Q: What does DFT (r2SCAN) give for SmSF [P4/nmm, No. 129]?
A: The atomic volume is 17.3 Å³ per atom.
Measurements on it find a volume of 17.29 Å³/atom (diffraction).

Task: estimate the PET-OMAD-S (machine-learned potential) result for B2 YCu.
Answer: atomic volume 20.1 Å³ per atom

Q: What does RPBE give for TaRhCo₂ [P4/mmm, No. 123]?
A: The atomic volume is 13.3 Å³ per atom.

Task: estimate the DFT (PBEsol) result for zinc-blende cadmium(II) telluride [F-43m, No. 216] (biaxially strained by +1.5% in the (001) plane).
Answer: atomic volume 34.5 Å³ per atom
When unstrained CdTe (F-43m) is measured, the volume is 34.01 Å³/atom (diffraction).

Q: What does revPBE give for ZrTi₂HfN₄ [P4mm, No. 99]?
A: The atomic volume is 11.1 Å³ per atom.

Task: estimate the DFT (r2SCAN) result for RbVO₂ [I-42d, No. 122].
Answer: atomic volume 16.8 Å³ per atom

Task: estimate the DFT-LDA result for B2 MgSc [Pm-3m, No. 221].
Answer: atomic volume 21.7 Å³ per atom

Task: estimate the DFT (PBE) result for TaTe₅ [Cmcm, No. 63].
Answer: atomic volume 34.7 Å³ per atom

Task: estimate the PET-OMAD-S (machine-learned potential) result for Ge5Sn [I-4m2].
Answer: atomic volume 24.7 Å³ per atom

Q: What does DFT (r2SCAN) give for BaPd₅P₃ [Cmcm, No. 63]?
A: The atomic volume is 17.5 Å³ per atom.

Task: estimate the DFT (r2SCAN) result for strontium monoaluminate [I422, No. 97].
Answer: atomic volume 13.8 Å³ per atom
Experimentally, SrAl2O4 (P21) has a volume of 13.71 Å³/atom (diffraction).

Q: What does r2SCAN+U give for molybdenum(III) fluoride [R-3c, No. 167]?
A: The atomic volume is 14.2 Å³ per atom.
Experimentally, it has a volume of 14.10 Å³/atom (diffraction).